1. Mg3OsH6 (#8): HSE06 hybrid DFT calculated minimum direct band gap 3.08 eV
2. Na2HgS2 (#12): HSE06 hybrid DFT calculated minimum direct band gap 3.51 eV
3. PbF2 (#139): DFT (PBE) calculated minimum direct band gap 3.21 eV; vs measured: PbF2 (cubic, Fm-3m): band gap = 5.0 eV
4. monoclinic LaS2: HSE06 hybrid DFT calculated minimum direct band gap 1.77 eV
5. hexagonal LaCl3: HSE06 hybrid DFT calculated minimum direct band gap 5.78 eV; vs measured: band gap = 7.0 eV
6. Cs4TaSbCl12 (P4/mmm): HSE06 hybrid DFT calculated minimum direct band gap 1.27 eV
7. PbSnS2 (#166): HSE06 hybrid DFT calculated minimum direct band gap 0.16 eV
8. Ca3SiO (C2221): HSE06 hybrid DFT calculated minimum direct band gap 0.98 eV, ρ 2.60 g cm⁻³; vs measured: Ca3SiO (Pnma): band gap = 0.87 eV (powder, diffuse reflectance)
9. RbCdScTe3 (#63): DFT (PBEsol) calculated minimum direct band gap 0.88 eV
10. CuMnF4 (#7): r2SCAN+U calculated minimum direct band gap 1.13 eV
11. Cs2CrCl4 (#64): r2SCAN+U calculated minimum direct band gap 1.75 eV
12. CuCoSc2O6 (#146): r2SCAN+rVV10 calculated minimum direct band gap 0.76 eV
13. KCaIrH6 (F-43m): HSE06 hybrid DFT calculated minimum direct band gap 4.61 eV
14. MnV2O5 (#9): r2SCAN+U calculated minimum direct band gap 0.41 eV
15. Zn2AlSbSe2 (#44): HSE06 hybrid DFT calculated minimum direct band gap 1.72 eV, ρ 4.80 g cm⁻³, decomposition energy (negative if stable) 23 meV/atom
16. GePoO4 (I41/a): HSE06 hybrid DFT calculated minimum direct band gap 4.47 eV